First-principles data

r2SCAN predicts that BeHg4Se3TeS [C2] has an enthalpy of formation of -0.3 eV atom⁻¹.
r2SCAN predicts that CuGa5O8 [P21/m] (no spin) has an enthalpy of formation of -1.9 eV atom⁻¹.
revTPSS predicts that Bi2Ge3O9 [P63/m] has an enthalpy of formation of -1.5 eV atom⁻¹.
r2SCAN predicts that Co<sub>2</sub>SbSc [Fm-3m] has an enthalpy of formation of -0.4 eV atom⁻¹.
r2SCAN gives CMnY<sub>2</sub>Zn [P4/mmm] an enthalpy of formation of -0.4 eV atom⁻¹.
r2SCAN gives N<sub>8</sub>TaY<sub>3</sub>Zr<sub>3</sub> [R-3m] an enthalpy of formation of -1.8 eV atom⁻¹.
r2SCANh predicts that zincochromite (Cr<sub>2</sub>O<sub>4</sub>Zn) has an enthalpy of formation of -2.4 eV atom⁻¹. Measurements on it find a formation enthalpy of -1539 kJ/mol, or -2.279 eV/atom (third-law analysis of published high-temperature equilibria).
r2SCAN predicts that Pd<sub>2</sub>Pt<sub>3</sub>Y [P6/mmm] has an enthalpy of formation of -0.7 eV atom⁻¹.
r2SCAN+rVV10 predicts that C<sub>11</sub>H<sub>11</sub>NO<sub>2</sub> [P2<sub>1</sub>] has an enthalpy of formation of -0.2 eV atom⁻¹.
LDA gives Ga<sub>4</sub>Se<sub>7</sub>Sn [Pc] an enthalpy of formation of -0.5 eV atom⁻¹.
r2SCAN+rVV10 gives AgAu<sub>7</sub> [Fm-3m] an enthalpy of formation of 0.0 eV atom⁻¹.
r2SCAN predicts that FeAsP [P212121] has an enthalpy of formation of -0.3 eV atom⁻¹.
RPA@r2SCAN predicts that Mo<sub>2</sub>N<sub>2</sub>SiTi [P4mm] has an enthalpy of formation of -0.2 eV atom⁻¹.
r2SCAN+rVV10 predicts that Cs<sub>3</sub>Se<sub>4</sub>U [P2/c] has an enthalpy of formation of -1.5 eV atom⁻¹.
MACE-MPA-0 (machine-learned potential) gives AgCuO<sub>3</sub> [C2] an enthalpy of formation of -0.3 eV atom⁻¹.
SCAN+rVV10 predicts that AlSeZr [P4/nmm] has an enthalpy of formation of -1.0 eV atom⁻¹.